We ran r2SCAN+rVV10 on Ba5Cu2S6 (space group Pbam) and found that its electron density-of-states effective mass is 0.51 m0, its 300 K effective density of conduction-band states N_C is 9.2e+18 per cm³, its energy of the next conduction band above the lowest one is 0.20 eV, its valence-band hole effective mass is 2.5 m0, its m*_DOS,h is 2.7 m0 and its N_v at 300 K is 1.1e+20 per cm³.
When orthorhombic Cu2O3 (space group Fdd2, orthorhombic) (T/K = 300) is calculated with DFT-r2SCAN, the lattice heat conductivity is 27 W/m·K, the lattice thermal conductivity κ_l in the absence of isotopic disorder is 28 W/m·K, the κ_lat (grain size 100 nm) is 14 W/m·K, the phonon thermal diffusivity D_ph is 8.8 mm²/s, the volumetric specific heat at constant volume is 3.11 MJ/(m³ K) and the heat-capacity-weighted phonon–phonon linewidth in per cent of frequency is 0.58.
When Mo2C on ZnSe(001) is calculated with DFT-r2SCAN, the areal energy density of the interface is 1.82 J m-2.
When monoclinic C6H4Cl2CuN2S (space group P21/m, monoclinic) is calculated with r2SCAN+rVV10, the electron effective mass m* is 41.00 m0.
We ran DFT-r2SCAN on hexagonal Zn3Pd2Ce (space group P6/mmm, hexagonal) (remark: the magnetic order is undecided) and found that its largest atom-resolved magnetic moment is 1.03 Bohr magnetons, its μ_0M_s is 0.16 T, its abs((N_↑ − N_↓)/(N_↑ + N_↓)) at E_F is 22 % and its energy change from FM to the most stable non-FM ordering is 3 meV per magnetic atom.
We ran DFT-r2SCAN on tetragonal Ag2Pd5Mg (space group I4/mmm, tetragonal) and found that its C33 is 175.2 GPa, its C44 is 69.85 GPa, its Voigt-Reuss-Hill Poisson ratio ν_VRH is 0.354, its polycrystalline P-wave velocity is 4.436 km/s, its S-wave velocity of the polycrystalline material is 2.106 km/s and its Debye temperature from elastic wave velocities is 282.4 K.
When orthorhombic SiP (space group Cmc21, orthorhombic) is calculated with DFT (LDA), the unit-cell edge length a is 3.487 angstrom, the lattice constant b is 20.342 angstrom and the lattice parameter c is 13.160 angstrom. When it is measured, a = 3.526, b = 20.563, c = 13.666 Å (single crystal, 293 K, single-crystal X-ray diffraction, on the paper's own axes).
When MgSn2O3 (space group C2/m) (-1% biaxial strain in the (001) plane) is calculated with HSE06+D3, the unit-cell edge length a is 9.718 angstrom, the lattice constant b is 5.333 angstrom, the lattice parameter c is 8.175 angstrom, the crystal density is 5.211 g/cc, the average nearest-neighbor distance is 2.057 angstrom and the shortest bond length from Mg to its first coordination sphere is 2.002 angstrom.
When orthorhombic Al3MoNbTiSi3 (space group Fdd2, orthorhombic) is calculated with DFT-r2SCAN, the average volume per atom is 14.9 Å³ per atom.
When monoclinic Nb2Ba2O7 (space group C2/m, monoclinic) is calculated with DFT-HSE06, the calculated minimum direct energy gap is 5.83 eV and the calculated band gap including spin-orbit coupling is 5.81 eV.
We ran DFT-r2SCAN on rhombohedral Al3MgGe3 (space group R-3, rhombohedral) and found that its 400–700 nm absorption cross section per volume of a sphere in water in the small-particle limit is 5.6 μm²/μm³ and its 700–1350 nm absorption cross section per volume of a sphere in water in the small-particle limit is 7.1 μm²/μm³.
When Y3Ga7Al2 (space group Cmmm) is calculated with DFT-r2SCAN, the spectral width of the hyperbolic regime is 0.00 eV and the average interband contribution to Im(ε) in the 800–2500 nm range is 47.
When the MoS2/BiTeBr vdW heterojunction is calculated with HSE06 with r2SCAN's spin-orbit shift, the calculated band gap of BiTeBr is 1.41 eV and the calculated band gap of MoS2 is 2.07 eV.
When an oxygen interstitial in monoclinic Ba2GeO4 (space group P21/c, monoclinic) is calculated with r2SCAN with HSE06 band edges, the E(−2/−1) - E_VBM is 2.68 eV and the E_CBM - E(−2/−1) is 3.14 eV.
We ran DFT-PBEsol on MgZnO2 (space group P-6m2) (+0.8% uniaxial strain along [1-100]) (remark: without LO-TO splitting) and found that its highest-frequency Γ mode without LO–TO splitting is 505 cm-1.
When SrTeO4 (space group Pbcn) is calculated with DFT-r2SCAN, the ε(0) is 9.3.
We ran r2SCAN+U on monoclinic VLiRb2Cl6 (space group C2/m, monoclinic) and found that its magnetic moment is 0.20 μ_B/atom.
We ran r2SCAN+U+rVV10 on LiCu2VO4 (space group I-42m) and found that its calculated E_g is 1.66 eV.
When monoclinic HfPd2Te3 (space group P21/m, monoclinic) is calculated with r2SCAN+rVV10, the main component V_zz of the EFG tensor at Hf is -6.00 ×10²¹ V/m², the asymmetry parameter η of the Hf EFG tensor is 0.70, the unsigned quadrupole coupling constant (QCC) of Hf is 489 MHz and the Hf NQR frequency ν_NQR (highest line) is 99.3 MHz.
We ran optPBE-vdW on monoclinic TiZnCu2S2Se2 (space group C2, monoclinic) and found that its calculated E_g is 0.56 eV.
When monoclinic Pt2MgK2O6 (space group C2/m, monoclinic) is calculated with DFT-HSE06, the calculated E_g is 3.73 eV.
When tetragonal Zn4Ag3Sc (space group P4/mmm, tetragonal) is calculated with DFT-r2SCAN, the formation enthalpy is -0.12 eV atom⁻¹.
When monoclinic Al5Ni2Zr4 (space group P2/m, monoclinic) is calculated with DFT-r2SCAN, the main component V_zz of the EFG tensor at Ni is 5.85 ×10²¹ V/m², the asymmetry parameter η of the Ni EFG tensor is 0.51, the unsigned quadrupole coupling constant (QCC) of Ni is 22.9 MHz and the Ni NQR frequency ν_NQR (highest line) is 12.0 MHz.
When WMo3Te2Se2S4 (space group P3m1) (at 600 K) is calculated with r2SCAN+rVV10, the third- to second-order force ratio F_3/F_2 in percent at classical thermal displacements is 17, the 100 × τ_4ph⁻¹/τ_total⁻¹ for heat-carrying modes is 6 and the percentage of κ_lat carried by phonon coherences is 0.00.